Simulation summary

DFT-PBEsol gives tetragonal RuRhAl2 (P4/mmm) a near-Fermi-level density of states (DOS, window half-width ≈ 0.2 eV) of 0.451 states/eV per atom, a mean Fermi speed of 5.380 10⁵ m/s, a Hill shear modulus of 123.0 GPa, a Young's modulus (Voigt–Reuss–Hill average) of 310.5 GPa, a C11 of 382.1 GPa and a C12 of 131.0 GPa.
DFT-r2SCAN predicts that orthorhombic Nb2Ru2CN (Imm2) has a near-Fermi-level density of states (DOS, window half-width ≈ 0.2 eV) of 0.744 states/eV per atom, a free-carrier plasma energy averaged over all directions of 3.081 eV and a ρ0λ averaged over transport directions of 13.00 10⁻¹⁶ Ω m².
DFT (LDA) gives monoclinic ordered Zr0.5Ti0.5PdSi2 (Pm) (ε_biax = +1.5% in the (001) plane) a near-Fermi-level density of states (DOS, window half-width ≈ 0.2 eV) of 0.422 states/eV per atom.
DFT-PBEsol gives tetragonal BeNi2Si (P4/mmm) a near-Fermi-level density of states (DOS, window half-width ≈ 0.2 eV) of 0.439 states/eV per atom, a mean Fermi speed of 6.278 10⁵ m/s, a Hill shear modulus of 65.55 GPa, a Young's modulus (Voigt–Reuss–Hill average) of 177.7 GPa, a C11 of 226.7 GPa and a C12 of 201.8 GPa.
DFT-PBEsol gives the (11-20) surface of CoNi2Zn (R-3m) (6.3 Å film) a near-Fermi-level density of states (DOS, window half-width ≈ 0.2 eV) of 1.085 states/eV per atom, a spin polarisation of the electronic states near the Fermi level of -61.91 % and a largest local magnetic moment (spin contribution) of 1.887 Bohr magnetons.
WC predicts that MgCoIrSn (F-43m) (+3% biaxial strain in the (110) plane, other dimensions held) has a near-Fermi-level density of states (DOS, window half-width ≈ 0.2 eV) of 0.491 states/eV per atom, a mean Fermi speed of 4.059 10⁵ m/s, a spin polarisation of the electronic states near the Fermi level of 42.82 % and a largest local magnetic moment (spin contribution) of 0.476 Bohr magnetons.
DFT (LDA) gives BS (P63mc) a near-Fermi-level density of states (DOS, window half-width ≈ 0.2 eV) of 0.322 states/eV per atom and an E − E(R-3m) of 807.5 meV/atom.
TM gives tetragonal In2GaTe2S (P4mm) (at p = 2 GPa) a near-Fermi-level density of states (DOS, window half-width ≈ 0.2 eV) of 0.386 states/eV per atom.
vdW-DF2 predicts that trigonal Ta2MoO6 (P-31m) has a near-Fermi-level density of states (DOS, window half-width ≈ 0.2 eV) of 0.530 states/eV per atom, a spin polarisation of the electronic states near the Fermi level of -26.67 % and a largest local magnetic moment (spin contribution) of 2.257 Bohr magnetons.
DFT-HSE06 gives a (10-11) thin film of Pt2B (approximately 10 Å thick, with Au on the outermost Pt sites) a near-Fermi-level density of states (DOS, window half-width ≈ 0.2 eV) of 0.210 states/eV per atom.
DFT-r2SCAN gives orthorhombic PdTe2 (Pnnm) a near-Fermi-level density of states (DOS, window half-width ≈ 0.2 eV) of 0.518 states/eV per atom, a free-carrier plasma energy averaged over all directions of 4.120 eV and a ρ0λ averaged over transport directions of 17.98 10⁻¹⁶ Ω m². Experimentally, PdTe2 (P-3m1) has a plasma energy of 4.5 eV (in the basal plane, 10 K, infrared reflectivity).
r2SCAN+SOC gives orthorhombic LaPd4Au (Cmmm) (lattice fixed to that of LaPd4Cu) a near-Fermi-level density of states (DOS, window half-width ≈ 0.2 eV) of 0.493 states/eV per atom.
DFT (LDA) gives orthorhombic Ga4NP2Sb (Pmm2) a near-Fermi-level density of states (DOS, window half-width ≈ 0.2 eV) of 0.161 states/eV per atom.
AM05 gives hexagonal Y3PdNiCuGa3 (P-6) (lattice fixed to that of Y3PdNiCuAl3) a near-Fermi-level density of states (DOS, window half-width ≈ 0.2 eV) of 0.715 states/eV per atom.
DFT (LDA) gives hexagonal SrCuSi (P63/mmc) (remark: doubtful: the average over energy may be far from the value at the Fermi level itself, and can even change the other way) a near-Fermi-level density of states (DOS, window half-width ≈ 0.2 eV) of 0.682 states/eV per atom.
DFT-HSE06 predicts that a (100)-oriented surface of monoclinic CrRu2 (C2/m) (4.6 Å slab) has a near-Fermi-level density of states (DOS, window half-width ≈ 0.2 eV) of 0.789 states/eV per atom.
r2SCAN+SOC predicts that tetragonal Ta4Nb4Mo (I4/mmm) has a near-Fermi-level density of states (DOS, window half-width ≈ 0.2 eV) of 1.191 states/eV per atom.
EV93 gives a (001) thin film of La2Ni3Si2 (around 12 Å in thickness, indices relative to the ordered structure's axes, outermost Ni exchanged for Pt) a near-Fermi-level density of states (DOS, window half-width ≈ 0.2 eV) of 0.632 states/eV per atom.
rVV10 gives Hf2TiSe6 (R-3) (-3% biaxial strain in the (0001) plane) a near-Fermi-level density of states (DOS, window half-width ≈ 0.2 eV) of 0.194 states/eV per atom, a ΔE vs. the undeformed cell of 18.11 meV/atom and a mean in-plane stress σ∥ (positive = tensile) of -4.007 GPa.
DFT-r2SCAN gives orthorhombic Hf2Zr2CN3 (Pmm2) (lattice fixed to that of Hf2Ti2CN3) a near-Fermi-level density of states (DOS, window half-width ≈ 0.2 eV) of 0.267 states/eV per atom.
DFT-HSE06 predicts that Nb2IrZn (P4/mmm) has a near-Fermi-level density of states (DOS, window half-width ≈ 0.2 eV) of 0.637 states/eV per atom and a mean Fermi speed of 5.459 10⁵ m/s.
DFT (LDA) gives MgCdZn2 (I4/mmm) a near-Fermi-level density of states (DOS, window half-width ≈ 0.2 eV) of 0.304 states/eV per atom.
DFT-HSE06 predicts that tetragonal YFe2Ga2C (P4/mmm) (ε_biax = +1.5% in the (001) plane) has a near-Fermi-level density of states (DOS, window half-width ≈ 0.2 eV) of 0.262 states/eV per atom, a ΔE vs. the undeformed cell of 7.702 meV/atom and a mean in-plane stress σ∥ (positive = tensile) of 6.029 GPa.
DFT-PBEsol predicts that trigonal NbV5 (P-3m1) has a near-Fermi-level density of states (DOS, window half-width ≈ 0.2 eV) of 1.607 states/eV per atom, a Hill shear modulus of 40.85 GPa, a Young's modulus (Voigt–Reuss–Hill average) of 114.4 GPa, a C11 of 242.9 GPa, a C12 of 160.6 GPa and a C13 of 172.5 GPa.
optB86b-vdW+SOC predicts that tetragonal TiAuAg (I4mm) has a near-Fermi-level density of states (DOS, window half-width ≈ 0.2 eV) of 0.611 states/eV per atom, a largest local magnetic moment (spin contribution) of 0.349 Bohr magnetons and a largest orbital moment magnitude on any atom of 0.033 Bohr magnetons.
HSE12 predicts that monoclinic ordered SrHg2Al0.5In0.5Si (C2) has a near-Fermi-level density of states (DOS, window half-width ≈ 0.2 eV) of 0.184 states/eV per atom.
DFT-HSE06 predicts that the (001) surface of Sc3Se2S (Immm) (5.7 Å film) has a near-Fermi-level density of states (DOS, window half-width ≈ 0.2 eV) of 0.385 states/eV per atom.
r2SCAN+SOC predicts that cubic Sn3AuN (Pm-3m) (remark: doubtful) has a near-Fermi-level density of states (DOS, window half-width ≈ 0.2 eV) of 0.618 states/eV per atom.
DFT-HSE06 predicts that tetragonal La4Pb2O (I4/mmm) (remark: doubtful: the average over energy may be far from the value at the Fermi level itself, and can even change the other way) has a near-Fermi-level density of states (DOS, window half-width ≈ 0.2 eV) of 0.824 states/eV per atom.
DFT-r2SCAN gives TiRhCu2 (I4/mmm) (+3% uniaxial strain along [100], other dimensions held) a near-Fermi-level density of states (DOS, window half-width ≈ 0.2 eV) of 0.426 states/eV per atom, a mean Fermi speed of 3.826 10⁵ m/s and a σ_uniaxial (tensile > 0) of 7.061 GPa.
OFR2 gives rhombohedral Sb4Te3 (R-3m) (at p = 1.5 GPa) a near-Fermi-level density of states (DOS, window half-width ≈ 0.2 eV) of 0.093 states/eV per atom.
DFT (LDA) predicts that tetragonal Y2Pb (P4/nmm) (remark: doubtful: the average over energy may be far from the value at the Fermi level itself, and can even change the other way) has a near-Fermi-level density of states (DOS, window half-width ≈ 0.2 eV) of 0.684 states/eV per atom.